Calculated properties

* Ba2TiReO6 (space group P4/mmm): DFT-r2SCAN V/N 12.9 Å³/atom
* PdBiSb (space group P2_13): DFT-r2SCAN V/N 24.5 Å³/atom
* Mg2PtGa (space group Fm-3m): DFT-r2SCAN V/N 16.6 Å³/atom
* InCrO3 (space group R-3): r²SCAN+U+rVV10 V/N 11.1 Å³/atom
* Cs3KBr2I2 (space group R-3m): PBEsol+D3(BJ) V/N 44.7 Å³/atom
* SrSbSeF (space group C2/m): r²SCAN+rVV10 V/N 23.9 Å³/atom
* calcite-type GaBO3 (space group R-3c): DFT-PBE V/N 8.9 Å³/atom [measured: volume 8.53 Å³/atom (100 K, diffraction)]
* CrSCl (space group F-43m): DFT-PBE V/N 21.0 Å³/atom
* Os (space group P6_3/mmc), under 3 GPa: DFT-r2SCAN V/N 13.9 Å³/atom [measured: Os (P63/mmc) at ambient pressure: volume 13.99 Å³/atom (diffraction)]
* NaTlO2 (space group R-3m): DFT (LDA) V/N 12.9 Å³/atom
* CsRb2H2(BH4) (space group P3m1): r²SCAN+rVV10 V/N 19.8 Å³/atom
* hexagonal WC: r²SCAN+rVV10 V/N 10.4 Å³/atom [measured: volume 10.38 Å³/atom (300 K, diffraction)]
* Y2C (space group R-3m), +1.5% axial strain in the [0001] direction: DFT-PBEsol V/N 22.6 Å³/atom [measured: unstrained Y2C (R-3m): volume 22.71 Å³/atom (diffraction)]
* B1 PbSe: PET-OMat-S (machine-learned potential) V/N 30.0 Å³/atom [measured: volume 28.71 Å³/atom (diffraction)]
* LaCo2Zn3 (space group P6/mmm): DFT-PBE V/N 16.4 Å³/atom
* LuMg2Ga2 (space group I4/mmm): DFT-r2SCAN V/N 20.5 Å³/atom